First-principles data

When GaNTi2 in P63/mmc is calculated with revPBE+D3, the aggregate shear modulus is 128 GPa, the E (polycrystalline average) is 310 GPa, the isotropic Poisson's ratio is 0.212, the c11 is 339 GPa, the c12 is 87.9 GPa and the c13 is 109 GPa. When Cl7MoOSe in P-1 is calculated with r2SCAN+U+rVV10, the density ρ is 2.94 g/cc. We ran r2SCAN meta-GGA on the (100) surface of Co3S4 in Fd-3m (ending in half a plane of Co over 2 S, from the bulk band edges) and found that its surface electron affinity is 5.30 eV. When CrMnSi2 in P21 is calculated with r2SCAN meta-GGA, the plasma frequency ωp is 2.50 eV, the rms Fermi velocity ⟨v_F²⟩^(1/2) is 3.85 ×10⁵ m/s, the ρ0λ product is 31.5 ×10⁻¹⁶ Ω m², the plasma frequency along the direction where it is lowest is 2.41 eV, the largest principal value of ωp is 2.57 eV and the ρλ product along the best axis is 29.9 ×10⁻¹⁶ Ω m². We ran r2SCAN meta-GGA on Co6NiPd in C2/m and found that its DOS(EF) is 0.62 per eV per atom. We ran PBEsol ΔSCF, scaled to measurement on CaO4RaSi in Pnma and found that its estimated lowest 4f→5d absorption energy of Ce³⁺ is 3.33 eV. We ran r2SCAN meta-GGA on TlHSeO3 in P-1 and found that its computed Eg^dir is 3.79 eV and its computed band-gap energy (incl. SOC) is 3.31 eV. When HgMgTe2 in I-42d is calculated with r2SCAN+rVV10 and r2SCAN, the strongest infrared line wavenumber is 249 1/cm, the intensity of the strongest IR band is 408 km/mol, the IR intensity summed over all modes is 805 km/mol and the maximum polar LO phonon wavenumber is 269 1/cm. We ran r2SCAN meta-GGA on Cu5Ga2La in Immm and found that its Bader partial charge averaged over La sites is 1.54 e, its Bader partial charge averaged over Cu sites is -0.26 e and its Bader partial charge averaged over Ga sites is -0.12 e. We ran r2SCAN+rVV10 on AlGaMgSe2Te2 in P1 (at 600 K) and found that its lattice thermal conductivity along the a axis is 2.4 W/mK, its b-axis lattice thermal conductivity is 2.5 W/mK and its κL,c is 3.3 W/mK. When the 119Sn Mössbauer spectrum of F14K4Sb2Sn in P-1 is calculated with r2SCAN meta-GGA, the Sn isomer shift relative to CaSnO3 or SnO2 is -0.25 mm/s, the Sn quadrupole splitting is 0.12 mm/s, the EFG Vzz (Sn) is -1.39 ×10²¹ V/m² and the EFG asymmetry parameter η at the Sn site is 0.53. We ran r2SCAN+U on the neutral O vacancy in ilmenite-type nickel titanate (O-rich) and found that its net magnetic moment change Δμ is 0.0 Bohr magnetons. When Cl6CoRbV in C2 is calculated with r2SCAN+U+rVV10, the computed Eg^dir is 1.48 eV. When Mg on Sc's site in Y5ScN6 in C2/m is calculated with DD-RSH-CAM, the ε(0/-1) − Ev is 0.00 eV and the Ec − ε(0/-1) is 1.07 eV. We ran r2SCAN+U on Ba10MnO20Ru4 in I4/mmm and found that its phonon band centre is 258 1/cm, its Debye temp. (from avg. phonon frequency) is 496 K, its largest gap in the phonon spectrum is 0 1/cm, its phonon zero-point energy EZP is 48.1 meV per atom and its isochoric specific heat capacity (298 K) is 0.349 J g⁻¹ K⁻¹. We ran MACE-MPA-0 (machine-learned potential) on Au2Co7Y3 in R-3m and found that its minimum optical phonon frequency ω_min at the Γ point (imaginary modes negative) is 33.93 1/cm. We ran r2SCAN+rVV10 on orthorhombic Nb2B3(010) on a rhombohedral KLaO2(0001) substrate (remark: this method failed a lab check: work of separation) and found that its work per unit area to separate the interface into two free surfaces is 0.256 J/m^2. We ran PBE0 on BBa3O12P3 in Ibca and found that its cell volume per atom is 15.0 Å3/atom. Experimentally, BBa3O12P3 (Ibca) has a volume of 14.84 Å³/atom (diffraction). When F5O7V6 in P1 is calculated with r2SCAN+U, the cell volume per atom is 10.8 Å3/atom. When P2Ru3V in Pmc21 is calculated with r2SCAN meta-GGA, the EFG Vzz (V) is 4.15 ×10²¹ V/m², the EFG asymmetry parameter η at the V site is 0.98, the magnitude of the V quadrupole coupling constant is 5.21 MHz and the highest V NQR frequency is 1.00 MHz. We ran r2SCAN+U+rVV10 on Cl8Fe2Hg in C2/m and found that its electron density-of-states effective mass is 13 m_0, its Nc at room temperature is 1.2e+21 per cm³, its E(next same-spin CB) − E(lowest CB) is 0.08 eV, its hole mass is 2.5 m_0, its mh* (DOS) is 3.7 m_0 and its VB effective density of states at room temperature is 1.8e+20 per cm³. When AgHfZn in P4/nmm is calculated with r2SCAN meta-GGA, the EFG Vzz (Hf) is 0.75 ×10²¹ V/m², the EFG asymmetry parameter η at the Hf site is 0.00, the magnitude of the Hf quadrupole coupling constant is 61.2 MHz, the highest Hf NQR frequency is 13.1 MHz, the EFG Vzz (Ag) is -1.23 ×10²¹ V/m² and the EFG asymmetry parameter η at the Ag site is 0.00. When FeLaSi2 in Cmcm is calculated with r2SCAN meta-GGA, the average Bader volume of La is 21.1 Å3, the average Bader volume of Fe is 14.0 Å3 and the average Bader volume of Si is 19.6 Å3. We ran r2SCAN meta-GGA on Fe3Ir2 in C2/m and found that its DOS(EF) is 0.61 per eV per atom. When ordered ZnSe0.8S0.2 in I-4 is calculated with r2SCAN+rVV10, the density ρ is 5.15 g/cc, the signed distance to the hull of all other phases (positive above) is 3 meV per atom and the E_coh per atom is 3.08 eV atom⁻¹. When interstitial H in C in Fd-3m is calculated with r2SCAN with HSE06 band edges, the photoluminescence linewidth at room temperature for recombination of a conduction-band electron with the defect in charge state +1 is 1.12 eV. We ran r2SCAN meta-GGA on LiNbO3-type ZnGeO3 in R3c (remark: signs depend on the cell's orientation) and found that its Pockels tensor component r33 is 0.54 pm/V, its Pockels tensor component r22 is 0.25 pm/V, its Pockels tensor component r13 is -0.25 pm/V and its Pockels tensor component r51 is -0.23 pm/V. When wurtzite manganese telluride (+1% biaxial strain in the (10-10) plane) is calculated with DFT (PBEsol) (remark: not the ground state), the c lattice constant is 7.288 Å, the density ρ is 4.912 g/cc, the mean nearest-neighbor separation is 2.712 Å, the minimum first-shell distance around Te is 2.712 Å, the first-shell Te bond distance (max.) is 2.723 Å and the (10-10) out-of-plane strain is -1.195 %. Measurements on unstrained MnTe (hexagonal, P63/mmc) find a density of 6.2 g/cm³. Measurements on unstrained MnTe (wurtzite, P63mc) find a = 4.48, c = 7.32 Å (298 K). We ran r2SCAN meta-GGA on Am8O8Sb3 in C2/m and found that its ΔHf is -2.58 eV atom⁻¹. We ran r2SCAN+rVV10 on KAuCl2 in R-3m and found that its potassium 3p occupation number per atom is 6.0, its barycentre of the filled part of the K 3p band referenced to the valence band edge Ev is -11.83 eV, its gold 5d occupation number per atom is 9.6, its barycentre of the filled part of the Au 5d band referenced to the valence band edge Ev is -1.23 eV, its chlorine 3p occupation number per atom is 5.6 and its barycentre of the filled part of the Cl 3p band referenced to the valence band edge Ev is -2.19 eV. We ran DFT (PBEsol) on GaHf2Pt2Sb in I-42d and found that its minimum optical phonon frequency ω_min at the Γ point (imaginary modes negative) is 94.15 1/cm. We ran r2SCAN meta-GGA on As3Sc10Si3 in P-62m and found that its number of interstitial electrons per formula unit is 0.37.